Calculated properties

When ScPtRhIn [F-43m, cubic] is calculated with MACE-MPA-0 (machine-learned potential), the volume is 17 Å³/atom.
We ran r2SCAN+U on galaxite (MnAl2O4) and found that its volume is 10 Å³/atom.
We ran HSE06 on HgTe [F-43m, cubic] (external pressure of 1 GPa) and found that its volume is 35 Å³/atom. Experimentally, HgTe (F-43m) at ambient pressure has a volume of 34.01 Å³/atom (diffraction).
When MnFe2F6 [P42/mnm] is calculated with r2SCAN+U, the volume is 13 Å³/atom.
When Rb3GaF6 [Fm-3m] is calculated with r2SCAN+rVV10, the volume is 18 Å³/atom.
We ran r2SCAN+rVV10 on Sr7Bi3O2 [I4/mmm, tetragonal] and found that its volume is 30 Å³/atom.
We ran r²SCAN on Pt2AuAl2 [P4/mbm, tetragonal] and found that its volume is 15 Å³/atom.
When La2PtRhP2 [P-6m2] is calculated with r²SCAN, the volume is 21 Å³/atom.
We ran r²SCAN on BeCd4SeTe4 [R3m, rhombohedral] and found that its volume is 31 Å³/atom.
When NaLi10Ca4NbSi4S20 [I222, orthorhombic] is calculated with r2SCAN+rVV10, the volume is 20 Å³/atom.
We ran r2SCAN+U on K3Sr2UO6 [C2/m, monoclinic] and found that its volume is 18 Å³/atom.
We ran SevenNet-l3i5 (machine-learned potential) on BaCuF6 [R-3m, rhombohedral] and found that its volume is 14 Å³/atom.